{"formula": "Nb2Cu3", "sg": "Immm", "xc": "PBEsol", "lowest zone-centre optic mode frequency (negative when imaginary) [cm-1]": 61.79}
{"formula": "cubic W-Co-Al compound WCo₄Al", "sg": "F4̄3m", "xc": "HSE03", "remark": "doubtful: the cell isn't fully relaxed", "lowest zone-centre optic mode frequency (negative when imaginary) [cm-1]": -296.1}
{"formula": "tetragonal Ti-Au compound TiAu₂", "sg": "I4/mmm", "case": "+2.4% biaxial strain in the (100) plane, other dimensions held", "xc": "r²SCAN", "lowest zone-centre optic mode frequency (negative when imaginary) [cm-1]": 100.0}
{"formula": "Cu2ScAlSe4", "sg": "I-42m", "xc": "PBEsol", "lowest zone-centre optic mode frequency (negative when imaginary) [cm-1]": 45.83}
{"formula": "trigonal Sb₃AlN₃P", "sg": "P3m1", "case": "on the lattice of In3AlN3P", "xc": "r²SCAN", "lowest zone-centre optic mode frequency (negative when imaginary) [cm-1]": -89.82}
{"formula": "tetragonal calcium copper platinum silicide (CaCuPtSi₂)", "sg": "I4̄m2", "case": "+1.2% biaxial strain in the (001) plane", "xc": "r²SCAN", "lowest zone-centre optic mode frequency (negative when imaginary) [cm-1]": 84.22}
{"formula": "hexagonal germanium dioxide", "case": "+3% biaxial strain in the (0001) plane, other dimensions held", "xc": "PBEsol", "lowest zone-centre optic mode frequency (negative when imaginary) [cm-1]": 104.8, "mean electronic dielectric constant ε∞": 3.107, "orientationally averaged refractive index in the long-wavelength limit": 1.763, "refractive index difference ne − no": 0.021, "expt.": "unstrained GeO2 (P42/mnm): electronic permittivity = 4.4 (along c); unstrained GeO2 (hexagonal, P3121): size of the birefringence = 0.04; unstrained GeO2 (quartz, P3121): refractive index = 1.735"}
{"formula": "trigonal La₃GeS₂", "sg": "P3̄m1", "xc": "PET-OMAD-S (machine-learned potential)", "lowest zone-centre optic mode frequency (negative when imaginary) [cm-1]": 76.59}
{"formula": "tetragonal Rh-Cu compound Rh₅Cu", "sg": "P4/mmm", "case": "at 16 GPa", "xc": "PET-OMat-S (machine-learned potential)", "lowest zone-centre optic mode frequency (negative when imaginary) [cm-1]": 102.4}
{"formula": "tetragonal Ag-Ni compound Ag₃Ni", "sg": "P4/mmm", "xc": "PET-OMat-S (machine-learned potential)", "lowest zone-centre optic mode frequency (negative when imaginary) [cm-1]": 88.11}
{"formula": "TaRuVN3", "sg": "P3", "xc": "PET-OMat-S (machine-learned potential)", "lowest zone-centre optic mode frequency (negative when imaginary) [cm-1]": -124.6}
{"formula": "monoclinic Pd-Au-Ag compound Pd₂Au₂Ag₃", "sg": "C2/m", "xc": "EAM (force field)", "lowest zone-centre optic mode frequency (negative when imaginary) [cm-1]": 71.31}
{"formula": "monoclinic HgAg₂SiSTe₃", "sg": "Cm", "xc": "rev-vdW-DF2", "lowest zone-centre optic mode frequency (negative when imaginary) [cm-1]": 19.63}
{"formula": "tetragonal hafnium tin oxide (Hf₃SnO₈)", "sg": "I4̄2m", "case": "+3.6% biaxial strain in the (001) plane", "xc": "r²SCAN+D3(BJ)-ATM", "lowest zone-centre optic mode frequency (negative when imaginary) [cm-1]": -35.65, "mean electronic dielectric constant ε∞": 4.769, "orientationally averaged refractive index in the long-wavelength limit": 2.184, "refractive index difference ne − no": -0.139}
{"formula": "orthorhombic Zr-Pt compound ZrPt₅", "sg": "Cmmm", "xc": "SevenNet-0 (machine-learned potential)", "lowest zone-centre optic mode frequency (negative when imaginary) [cm-1]": 45.00}
{"formula": "monoclinic KHCl₂", "sg": "C2/c", "xc": "PBEsol", "lowest zone-centre optic mode frequency (negative when imaginary) [cm-1]": 24.16, "mean electronic dielectric constant ε∞": 2.348, "orientationally averaged refractive index in the long-wavelength limit": 1.532}
{"formula": "trigonal sodium lithium rhodium hydride (Na₂LiRhH₆)", "sg": "P3̄m1", "xc": "AM05", "lowest zone-centre optic mode frequency (negative when imaginary) [cm-1]": 129.8}
{"formula": "rhombohedral ordered Cd₀.₇₅Hg₀.₂₅S", "sg": "R3m", "xc": "AM05", "lowest zone-centre optic mode frequency (negative when imaginary) [cm-1]": 26.95}
{"formula": "cubic Mo-Pb compound Mo₃Pb", "sg": "Pm3̄n", "case": "on the lattice of Mo3Sn", "xc": "PET-OMat-S (machine-learned potential)", "lowest zone-centre optic mode frequency (negative when imaginary) [cm-1]": 84.32}
{"formula": "tetragonal Nb-Cr-Re compound Nb₁₀CrRe", "sg": "I4/mmm", "xc": "r²SCAN", "lowest zone-centre optic mode frequency (negative when imaginary) [cm-1]": 69.45}
{"formula": "orthorhombic Fe-Co-Pt-Ni compound Fe₄Co₄PtNi", "sg": "Amm2", "xc": "SevenNet-l3i5 (machine-learned potential)", "lowest zone-centre optic mode frequency (negative when imaginary) [cm-1]": 52.71}
{"formula": "Cu2GeSSe2", "sg": "Cmc21", "case": "+1.2% biaxial strain in the (010) plane", "xc": "MACE-MPA-0 (machine-learned potential)", "lowest zone-centre optic mode frequency (negative when imaginary) [cm-1]": 47.72}
{"formula": "monoclinic Co-Pt-Pd-Ni compound CoPtPdNi", "sg": "P2/m", "xc": "EAM (force field)", "lowest zone-centre optic mode frequency (negative when imaginary) [cm-1]": 77.73}
{"formula": "monoclinic ZrHf₂S₂Se₄", "sg": "C2/m", "case": "-1% biaxial strain in the (001) plane", "xc": "rVV10", "lowest zone-centre optic mode frequency (negative when imaginary) [cm-1]": 52.70}